Calculated properties

At the DFT-HSE06 level, Hf2ZrGa3Al6 in Fmmm (+1.6% biaxial strain in the (001) plane) shows a lowest optical phonon at the zone centre (negative if imaginary) of 69.93 cm⁻¹.
At the r2SCAN shifted to the HSE06 gap level, cubic K<sub>2</sub>HgZnF<sub>6</sub> in Fm-3m shows a refractive index at long wavelengths of 1.54, an electronic permittivity of 2.36, a refractive index at 589 nm of 1.55, a Abbe number of 46, an onset of direct absorption at 1 per μm of 5.15 eV and a calculated onset above band gap of 1.43 eV.
At the r2SCAN+rVV10 shifted to the HSE06 gap level, RbCuI2Br6 in P-1 shows a calculated onset above band gap of 0.09 eV, an onset of direct absorption at 10 per μm of 0.90 eV and an efficiency of an ideal solar cell 0.5 μm thick by direct absorption of 24.5 %.
According to DFT-r2SCAN, orthorhombic Cr<sub>2</sub>RhIr<sub>5</sub> in Amm2 has a density of 17.8 g/cm³.
At the DFT-r2SCAN level, La3Mg4Sn4 in Immm shows a bulk modulus of 52 GPa.
According to r2SCAN + SOC, monoclinic Ag<sub>2</sub>Al<sub>2</sub>Te<sub>3</sub>S in C2 has a undoped carriers of each sign (900 K) of 1.2e+15 per cm³.
At the DFT-r2SCAN level, LaMgCu2Si2 in P-3m1 shows a states at the Fermi level per eV per atom of its element (La 5d) of 0.62, a states at the Fermi level per eV per atom of its element (La 4f) of 0.098, a states at the Fermi level per eV per atom of its element (Cu 3d) of 0.12 and a states at the Fermi level per eV per atom of its element (Si 3p) of 0.50.
At the DFT-r2SCAN level, cubic ScRuPdAl in F-43m shows a permittivity at 633 nm (ε1) of 0.38 and a permittivity at 633 nm (ε2) of 14.
At the r2SCAN+U+rVV10 level, KSn2VF8 in P-1 shows an energy above hull of 34 meV/atom, a density of 4.28 g/cm³ and a formation energy with spin-orbit coupling of -2.784 eV/atom.
When SnCl2 (Pnma) is measured, the volume is 26.49 Å³/atom (diffraction). According to DFT-PBEsol, cotunnite-type SnCl2 in Pnma has a volume of 25.6 Å³ per atom.
According to r2SCAN+rVV10 with HSE06 band edges, a cubic PbSe(100)/SiO<sub>2</sub>(001) [I-42d] heterostructure has a valence offset (film less substrate) of 4.39 eV and a conduction offset (film less substrate) of -3.12 eV.
At the r2SCAN+rVV10 shifted to the HSE06 gap level, KNa2GdI6 in C2 shows a refractive index at long wavelengths of 1.79, an electronic permittivity of 3.21, a refractive index at 589 nm of 1.83, a birefringence at long wavelengths of 0.014, a birefringence at 589 nm of 0.016 and a Abbe number of 28.
According to r2SCAN+rVV10, a-HfO<sub>2</sub>-Nb<sub>2</sub>O<sub>5</sub>-Y<sub>2</sub>O<sub>3</sub> (18.2 mol% Nb<sub>2</sub>O<sub>5</sub> and 7.5 mol% Y<sub>2</sub>O<sub>3</sub>, balance HfO<sub>2</sub>) (remark: a learned potential made the glass; this method failed its lab check; its conductivities tend to be low) has a Allen-Feldman thermal conductivity (100 K) of 0.404 W/(m K), a Allen-Feldman thermal conductivity (150 K) of 0.559 W/(m K), a Allen-Feldman thermal conductivity (200 K) of 0.676 W/(m K), a Allen-Feldman thermal conductivity (250 K) of 0.762 W/(m K), a Allen-Feldman thermal conductivity (400 K) of 0.902 W/(m K) and a Allen-Feldman thermal conductivity (500 K) of 0.946 W/(m K).
At the DFT-r2SCAN level, CaIn2Ga in P4/mmm shows a nearest neighbours (Ca–Ga) of 3.20 Å and a nearest neighbours (In–In) of 3.20 Å.
At the DFT-r2SCAN level, monoclinic Sc<sub>2</sub>NiGe<sub>3</sub> in Cm shows a field gradient Vzz (Ni) of 2.08 ×10²¹ V/m², a field gradient's asymmetry (Ni) of 0.15, a quadrupole coupling size (Ni) of 8.15 MHz and a highest NQR line (Ni) of 4.09 MHz.
At the DFT-r2SCAN level, the (101) surface of tetragonal Fe<sub>3</sub>B<sub>2</sub> in P4/mbm (7.5 Å film) shows a net moment of 1.46 μB per atom.